Simulation summary

DFT (r2SCAN) run on CaN₂ (calcium nitride) in I4/mmm finished: percentage change in lattice constant a for a volume change of 1% = 0.41, percent change in lattice parameter c per 1% change in volume = 0.18
hybrid DFT (HSE06) run on PbZrO₃ (lead zirconium oxide) in Amm2, +1.5% uniaxial deformation along [001] finished: lattice constant a = 4.115 Å, lattice parameter b = 5.855 Å, unit-cell edge length c = 6.104 Å, density = 7.822 g cm⁻³, avg. NN distance rNN = 2.089 Å, shortest center-to-vertex distance in the Zr coordination polyhedron = 2.010 Å; vs experiment: PbZrO3 (Amm2): a = 4.134, b = 5.89, c = 5.897 Å (diffraction, on the paper's own axes); unstrained PbZrO3 (Pbam): density 8.3 g/cm³